Computed values

Crystal	Symmetry	Case	lab value	Theory	Result
tetragonal Ca(SCN)2	P4_2/nmc, #137	-	-	HSE06	calculated least direct gap 5.06 eV
orthorhombic NaSr5Si2Bi	Imm2, #44	-	-	r2SCAN	net magnetic moment 0.00 μB/atom
full-Heusler Fe2VSi	-	-	-	PBE	largest atomic moment 0.82 μB; magnetisation 0.00 T; size of the spin polarisation at Fermi level 0.0 %; lead of parallel spins over the best other order -18 meV per magnetic atom
Heusler ScPd2In	Fm-3m, #225	-	-	LDA (VWN)	density of states within about 0.2 eV of the Fermi level 0.494 states/eV per atom; mean Fermi velocity 6.426 10⁵ m/s
In3GaP2As2	P-4m2	+3% shear strain between [100] and [001]	-	PBE	energy relative to the unstrained cell 2.813 meV/atom; shear stress 1.163 GPa
tetragonal Ge3Si	P-4m2, #115	-	-	PET-OMAD-S (machine-learned potential)	formation energy 0.01 eV/atom
orthorhombic MgVSiO4	Imma, #74	-	-	r²SCAN+U	largest atomic moment 2.14 μB; magnetisation 0.00 T; lead of parallel spins over the best other order -238 meV per magnetic atom
BaCaGe	Pnma	-	-	r2SCAN	volume 33.3 Å³/atom
MgO	-	-	volume 9.35 Å³/atom (300 K, diffraction)	vdW-DF-cx	volume 9.7 Å³/atom
tetragonal RbN3	P4/mmm, #123	at a pressure of 8 GPa	-	LDA	volume 14.7 Å³/atom
Ni3SSe2	Cmcm	-	-	PBEsol	calculated band gap 0.00 eV
triclinic Pr2Mo4O15	P-1, #2	-	-	r²SCAN+rVV10	volume 15.3 Å³/atom
KLiCd3S4	R3m	-	-	HSEsol	volume 23.5 Å³/atom
trigonal Hf2NbC2N	P3m1, #156	fixed Hf2ZrC2N cell	-	PBEsol	calculated band gap 0.00 eV
tetragonal WTiC	I-4m2, #119	-	-	LDA	volume 12.4 Å³/atom
orthorhombic Cs3BiO4	Pnma, #62	-	-	r²SCAN+rVV10	lowest optical vibration at Γ 17 cm⁻¹; highest vibration at Γ, with the longitudinal shift 646 cm⁻¹